DFT results

With GGA-PBEsol, we obtain for CrRhPd6 [P4/mmm] (remark: not the ground state; doubtful) a bulk elastic modulus of 201 GPa.
With r²SCAN, we obtain for LaY2Pt9 [R-3m, rhombohedral] a bulk elastic modulus of 185 GPa.
Calculations on spinel MnO2 with r2SCAN+U yield a bulk elastic modulus of 112 GPa. In experiments on MnO2 (pyrolusite, P42/mnm), the bulk modulus is 260 GPa (isothermal).
With GGA-PBEsol, we obtain for Li2CaGe [Fm-3m, cubic] a bulk elastic modulus of 40 GPa.
Calculations on ZnIn2SnO6 [R3, rhombohedral] with r²SCAN yield a bulk elastic modulus of 164 GPa.
With r²SCAN, we obtain for SrNiS2 [P4/nmm, tetragonal] a bulk elastic modulus of 58 GPa.
With r²SCAN, we obtain for cuprite (Cu2O) a bulk elastic modulus of 127 GPa. Experimentally, Cu2O (Pn-3m) has a bulk modulus of 112 GPa (cuprite, simple cubic, quoted earlier experiment).
With r²SCAN, we obtain for LiBaH3 [Pm-3m, cubic] a bulk elastic modulus of 39 GPa.
With r2SCAN+rVV10, we obtain for PbPr2S4 [I-42d, tetragonal] a bulk elastic modulus of 76 GPa.
Calculations on Ca2Y2HfCO2N2 [R3m, rhombohedral] with r²SCAN yield a bulk elastic modulus of 151 GPa.
Calculations on NaRhSe2 [R-3m, rhombohedral] with GGA-PBEsol yield a bulk elastic modulus of 58 GPa.
Calculations on ScAuGe [F-43m, cubic] with r²SCAN yield a bulk elastic modulus of 108 GPa.
With r²SCAN, we obtain for SrSn(PO4)2 [C2/c, monoclinic] a bulk elastic modulus of 74 GPa.
Calculations on C4H12Cu3Mo2N2O10 [P-1, triclinic] with r2SCAN+U+rVV10 yield a bulk elastic modulus of 54 GPa.
With r²SCAN, we obtain for MgFeRh [P4/nmm] a bulk elastic modulus of 95 GPa.
With PET-OMat-S (machine-learned potential), we obtain for MgBe4SSe4 [R3m, rhombohedral] a bulk elastic modulus of 67 GPa.
Calculations on CaTeO4 [P21/c, monoclinic] with r²SCAN yield a bulk elastic modulus of 114 GPa.
With r2SCAN+U, we obtain for Ni2FeTaO6 [R3, rhombohedral] a bulk elastic modulus of 199 GPa.
Calculations on C8H20S2Si2 [P-1, triclinic] with r2SCAN+rVV10 yield a bulk elastic modulus of 9 GPa.
With r²SCAN, we obtain for Ta2WRh [P4/mmm, tetragonal] a bulk elastic modulus of 255 GPa.
Calculations on orthorhombic BeSiN2 [Pna21, orthorhombic] with r²SCAN yield a bulk elastic modulus of 236 GPa.
With GAM, we obtain for MgCu2Se2 [P-3m1, trigonal] a bulk elastic modulus of 51 GPa.
Calculations on Sc2AsPS8 [P1, triclinic] with rVV10 yield a bulk elastic modulus of 25 GPa.
With r2SCAN+rVV10, we obtain for TiSe2 [R-3m, rhombohedral] a bulk elastic modulus of 35 GPa.